Computed values

- orthorhombic Ba1 Cu1 Sr1 Te3 (Cmcm): r2SCAN+rVV10 energy above hull 97 meV/atom, cohesive energy 3.95 eV/atom, states at Fermi level 0.52 per eV per atom, unenhanced Sommerfeld coefficient 7.26 mJ/(mol K²), density 5.59 g/cm³, formation energy with spin-orbit coupling -1.316 eV/atom
- Pd2Bi2Te (Cmc21): r²SCAN energy above hull 88 meV/atom, cohesive energy 3.25 eV/atom, states at Fermi level 0.39 per eV per atom, unenhanced Sommerfeld coefficient 4.60 mJ/(mol K²), density 10.57 g/cm³, formation energy with spin-orbit coupling -0.206 eV/atom
- orthorhombic Al1 Ga2 Pd8 (Immm): r²SCAN energy above hull 32 meV/atom, cohesive energy 4.39 eV/atom, states at Fermi level 0.31 per eV per atom, unenhanced Sommerfeld coefficient 7.9 mJ/(mol K²), density 10.29 g/cm³
- orthorhombic Co1 Ir2 W1 (Cmcm): r²SCAN energy above hull 25 meV/atom, cohesive energy 6.99 eV/atom, states at Fermi level 0.49 per eV per atom, unenhanced Sommerfeld coefficient 4.64 mJ/(mol K²), density 19.03 g/cm³, formation energy with spin-orbit coupling -0.248 eV/atom
- tetragonal Ca1 Sc1 Sn1 (P4/nmm): r²SCAN energy above hull 12 meV/atom, cohesive energy 3.83 eV/atom, states at Fermi level 0.16 per eV per atom, unenhanced Sommerfeld coefficient 1.14 mJ/(mol K²), density 3.94 g/cm³, formation energy with spin-orbit coupling -0.708 eV/atom
- monoclinic Co1 Ge1 Nb2 (P21/m): r²SCAN energy above hull 105 meV/atom, cohesive energy 5.68 eV/atom, states at Fermi level 0.65 per eV per atom, unenhanced Sommerfeld coefficient 6.12 mJ/(mol K²), density 8.44 g/cm³
- rhombohedral C1 Ga1 Hf2 (R-3m): r²SCAN energy above hull 43 meV/atom, cohesive energy 6.62 eV/atom, states at Fermi level 0.25 per eV per atom, unenhanced Sommerfeld coefficient 2.40 mJ/(mol K²), density 11.3 g/cm³, formation energy with spin-orbit coupling -0.825 eV/atom
- Y6Au5Sn (Cmmm): r²SCAN energy above hull 65 meV/atom, cohesive energy 4.64 eV/atom, states at Fermi level 0.55 per eV per atom, unenhanced Sommerfeld coefficient 15.5 mJ/(mol K²), density 9.56 g/cm³, formation energy with spin-orbit coupling -0.903 eV/atom
- orthorhombic Fe14 Ge1 Mo1 (Cmmm): r²SCAN energy above hull 59 meV/atom, cohesive energy 4.65 eV/atom, states at Fermi level 0.62 per eV per atom, unenhanced Sommerfeld coefficient 23.2 mJ/(mol K²), density 8.18 g/cm³
- Sc2CoPt (P4/mmm): r²SCAN energy above hull 9 meV/atom, cohesive energy 5.46 eV/atom, states at Fermi level 0.38 per eV per atom, unenhanced Sommerfeld coefficient 3.56 mJ/(mol K²), density 8.56 g/cm³, formation energy with spin-orbit coupling -0.835 eV/atom
- rhombohedral Ga1 Rh2 Y1 (R-3m): r²SCAN energy above hull 0.0 meV/atom, cohesive energy 5.35 eV/atom, states at Fermi level 0.44 per eV per atom, unenhanced Sommerfeld coefficient 4.12 mJ/(mol K²), density 8.80 g/cm³
- Y2ScCu (Imm2): r²SCAN energy above hull 80 meV/atom, cohesive energy 4.10 eV/atom, states at Fermi level 1.11 per eV per atom, unenhanced Sommerfeld coefficient 10.48 mJ/(mol K²), density 4.77 g/cm³
- Y2MgNi3Ge4 (P-4m2): r²SCAN energy above hull 33 meV/atom, cohesive energy 4.60 eV/atom, states at Fermi level 0.36 per eV per atom, unenhanced Sommerfeld coefficient 8.5 mJ/(mol K²), density 6.61 g/cm³
- orthorhombic Bi2 Pt1 (Pnnm): r2SCAN+rVV10 energy above hull 0.0 meV/atom, cohesive energy 4.01 eV/atom, states at Fermi level 0.42 per eV per atom, unenhanced Sommerfeld coefficient 2.97 mJ/(mol K²), density 12.83 g/cm³, formation energy with spin-orbit coupling -0.196 eV/atom; vs experimental value: Bi2 Pt1 (Pa-3): Sommerfeld coefficient 2.001 mJ/(mol K²) (by relaxation calorimetry, on a single crystal); Bi2 Pt1 (pyrite, Pa-3): density 13.526 g/cm³ (298 K)
- PdPtZn3Sn2 (P63/mmc): r²SCAN energy above hull 9 meV/atom, cohesive energy 3.37 eV/atom, states at Fermi level 0.25 per eV per atom, unenhanced Sommerfeld coefficient 4.06 mJ/(mol K²), density 9.61 g/cm³, formation energy with spin-orbit coupling -0.399 eV/atom
- orthorhombic In1 Ir1 La3 (Cmmm): r²SCAN energy above hull 10 meV/atom, cohesive energy 4.93 eV/atom, states at Fermi level 0.61 per eV per atom, unenhanced Sommerfeld coefficient 7.15 mJ/(mol K²), density 7.82 g/cm³, formation energy with spin-orbit coupling -0.660 eV/atom
- orthorhombic Ge3 Ir2 La3 (Cmcm): r²SCAN energy above hull 37 meV/atom, cohesive energy 5.62 eV/atom, states at Fermi level 0.64 per eV per atom, unenhanced Sommerfeld coefficient 12.08 mJ/(mol K²), density 9.17 g/cm³, formation energy with spin-orbit coupling -0.913 eV/atom
- tetragonal Ca2 Co1 N2 Ni1 (P42/mnm): r²SCAN energy above hull 9 meV/atom, cohesive energy 4.58 eV/atom, states at Fermi level 0.23 per eV per atom, unenhanced Sommerfeld coefficient 3.30 mJ/(mol K²), density 4.25 g/cm³
- tetragonal Ca2 Cu1 Ge4 Rh3 (P-4m2): r²SCAN energy above hull 117 meV/atom, cohesive energy 4.63 eV/atom, states at Fermi level 0.58 per eV per atom, unenhanced Sommerfeld coefficient 13.6 mJ/(mol K²), density 6.92 g/cm³
- Cs3Cu2MnCl9 (P-3m1): r2SCAN+U+rVV10 energy above hull 25 meV/atom, states at Fermi level 0.17 per eV per atom, unenhanced Sommerfeld coefficient 6.1 mJ/(mol K²), density 4.10 g/cm³
- tetragonal Au1 Mn1 Zn2 (I4/mmm): r²SCAN energy above hull 33 meV/atom, cohesive energy 2.59 eV/atom, states at Fermi level 0.28 per eV per atom, unenhanced Sommerfeld coefficient 2.60 mJ/(mol K²), density 10.64 g/cm³, formation energy with spin-orbit coupling -0.209 eV/atom
- MgCu2 (Fd-3m): r²SCAN energy above hull 0.0 meV/atom, cohesive energy 3.29 eV/atom, states at Fermi level 0.39 per eV per atom, unenhanced Sommerfeld coefficient 2.79 mJ/(mol K²), density 5.97 g/cm³; vs experimental value: Sommerfeld coefficient 3.12 mJ/(mol K²) (from the heat capacity), density 5.7924 g/cm³ (single crystal, 200 K)
- orthorhombic Hf5 Ru6 Zr1 (Cmmm): r²SCAN energy above hull 0.0 meV/atom, cohesive energy 7.11 eV/atom, states at Fermi level 0.16 per eV per atom, unenhanced Sommerfeld coefficient 4.6 mJ/(mol K²), density 13 g/cm³, formation energy with spin-orbit coupling -0.847 eV/atom
- hexagonal Ga1 Pt1 Zr1 (P-62c): r²SCAN energy above hull 0.0 meV/atom, cohesive energy 5.82 eV/atom, states at Fermi level 0.36 per eV per atom, unenhanced Sommerfeld coefficient 2.55 mJ/(mol K²), density 11.23 g/cm³, formation energy with spin-orbit coupling -1.079 eV/atom